Calculated properties

Calculations on InAsTe3 (P21/m) with HSE06 yield a calculated least direct gap of 0.48 eV, a calculated band gap with spin-orbit coupling of 0.09 eV and a calculated least direct gap with spin-orbit coupling of 0.37 eV. Calculations on LiCaAlF6 (P-31c) with HSE06 yield a calculated least direct gap of 10.26 eV and a calculated band gap with spin-orbit coupling of 10.22 eV. In the lab, LiCaAlF6 (P-31c) shows an optical gap of 11.07 eV (VUV absorption edge at 112 nm) and an optical gap of 10.7 eV (optical absorption edge). Calculations on LaCuF$_5$ (C2/c, #15) with r²SCAN+U yield a calculated least direct gap of 3.15 eV. Calculations on LiMn(CO$_3$)$_2$ (P$\bar{1}$, #2) with HSE06 yield a calculated least direct gap of 3.05 eV.